Computed values

We ran PBEsol on Bi_Sn in trigonal Sn2CoTa6 (P31m, no. 157) (site fraction 1/6) and found that its electronic density of states near the Fermi level (within about 0.4 eV) is 0.685 states/eV per atom.
We ran r2SCAN+rVV10 on rhombohedral AcCsS2 (R-3m, no. 166) and found that its average Bader volume per Cs atom is 39.1 Å^3, its average Bader volume per Ac atom is 25.5 Å^3 and its average Bader volume per S atom is 36.9 Å^3.
When monoclinic PaGa2InCl8 (P2/m, no. 10) is calculated with HSE06, the calculated band gap is 2.16 eV.
We ran r2SCAN on orthorhombic Pt5PdV2 (Pbam, no. 55) and found that its μ_V is 1.65 μB and its μ_Pd is -0.10 μB.
We ran r2SCAN+rVV10 on Rb3Tb2TmTe6 (C2/m) and found that its closest Tm–Te contact distance is 3.06 Å, its closest Tb–Te contact distance is 3.10 Å and its closest Rb–Te contact distance is 3.60 Å.
When monoclinic Mg7Eu6H26 (C2/m, no. 12) is calculated with r2SCAN, the net spin moment is 1.08 Bohr magnetons per atom.
In the lab, YS (Fm-3m) shows a volume of 20.65 Å³/atom (diffraction). We ran revTPSS on NaCl-type yttrium monosulfide and found that its average volume per atom is 21.0 A^3/atom.
When tetragonal IrRhLa2As2O2 (P-4m2, no. 115) is calculated with r2SCAN, the 450 nm reflectance is 37 %, the 550 nm reflectance is 38 %, the 633 nm reflectance is 31 % and the 650 nm reflectance is 30 %.
When F_O in monoclinic indium nitrate (In(NO3)3) (Cc, no. 9) (position 4a, x/a = 0.04, y/b = 0.33, z/c = 0.81) is calculated with HSE06, the (0/+1) CTL above the VBM is 1.86 eV, the donor ionization energy (0/+1) is 3.44 eV, the acceptor ionization energy (−1/0) is 2.73 eV and the (−1/0) CTL below the CBM is 2.57 eV.
When Sn2GeSi (P-4m2) is calculated with MACE-MPA-0 (machine-learned potential), the B_0 is 62 GPa.
We ran r2SCAN + SOC on electrons in AgNO3 (R3c) and found that its 300 K Seebeck coefficient when doped to 1e+18 carriers per cubic centimeter is -582 uV/K, its 300 K Seebeck coefficient when doped to 1e+19 carriers per cubic centimeter is -384 uV/K, its 300 K Seebeck coefficient when doped to 1e+20 carriers per cubic centimeter is -195 uV/K and its 300 K Seebeck coefficient when doped to 1e+21 carriers per cubic centimeter is -58 uV/K.
We ran HSE06 on BaMnO2 (Pna21) and found that its calculated band gap is 2.71 eV.
When n-type carriers in triclinic GaInZnTe2Se2 (P1, no. 1) is calculated with HSE06 + SOC, the 600 K Seebeck coefficient when doped to 1e+18 carriers per cubic centimeter is -368 uV/K, the 600 K Seebeck coefficient when doped to 1e+19 carriers per cubic centimeter is -190 uV/K and the 600 K Seebeck coefficient when doped to 1e+20 carriers per cubic centimeter is -105 uV/K.
When tetragonal AlPd3Ca2Si4 (P-4m2, no. 115) is calculated with r2SCAN, the ε′(633 nm) is -7.1 and the imaginary dielectric function ε_2(633 nm) is 9.9.
When cubic magnesium cobalt sulfide (MgCo2S4) (Fd-3m, no. 227) is calculated with HSE06, the calculated smallest direct gap is 2.63 eV and the calculated E_g (with SOC) is 1.92 eV.
When tetragonal Zn3AuCa2Ge4 (P-4m2, no. 115) is calculated with r2SCAN, the 450 nm reflectance is 54 %, the 550 nm reflectance is 48 %, the 633 nm reflectance is 52 % and the 650 nm reflectance is 52 %.
When Sc4CuGa (Cm) is calculated with r2SCAN, the average partial charge on scandium by Bader partitioning is 1.00 e, the average partial charge on copper by Bader partitioning is -2.06 e and the average partial charge on gallium by Bader partitioning is -1.93 e.
When the 99Ru Mössbauer resonance in tetragonal Ru2ErP2 (I4/mmm, no. 139) is calculated with r2SCAN, the Ru Mössbauer isomer shift with respect to ruthenium metal is -0.43 mm/s, the quadrupole coupling eQV_zz at the Ru site is 0.01 mm/s, the V_zz(Ru) is 0.09 ×10²¹ V/m² and the (V_xx − V_yy)/V_zz at the Ru site is 0.00.
When triclinic V2ZnO2F8 (P-1, no. 2) is calculated with r2SCAN+rVV10, the calculated smallest direct gap is 3.57 eV.
When monoclinic WNb2Se2S4 (Cm, no. 8) is calculated with r2SCAN+rVV10, the closest Nb–S contact distance is 2.47 Å and the closest W–Se contact distance is 2.53 Å.
When trigonal Co4Ni3Ge2 (P-3m1, no. 164) is calculated with r2SCAN (remark: doubtful), the ΔH_f is -0.04 eV atom⁻¹.
When SiAsSe3 (R-3) (at 300 K) is calculated with r2SCAN+rVV10, the percentage ratio of third-order to harmonic forces under classical thermal sampling is 17, the percentage contribution of four-phonon processes to the scattering of heat-carrying phonons is 15 and the Wigner coherence term as a percentage of total κ_L is 8.
We ran r2SCAN+rVV10 with HSE06 band edges on interstitial Br in NaBr·2H2O (P21/c) and found that its number of singly occupied orbitals in the +1 charge state is 0.00, its number of singly occupied orbitals in the 0 charge state is 1 and its number of singly occupied orbitals in the -1 charge state is 0.00.
We ran r2SCAN on trigonal GdLi3P2 (P-3m1, no. 164) and found that its root-mean-square displacement of lithium along the c axis at 298 K is 0.130 Å, its u_rms,⊥c(Li, 298 K) is 0.122 Å, its root-mean-square displacement of gadolinium along the c axis at 298 K is 0.075 Å, its u_rms,⊥c(Gd, 298 K) is 0.077 Å, its root-mean-square displacement of phosphorus along the c axis at 298 K is 0.083 Å and its u_rms,⊥c(P, 298 K) is 0.079 Å.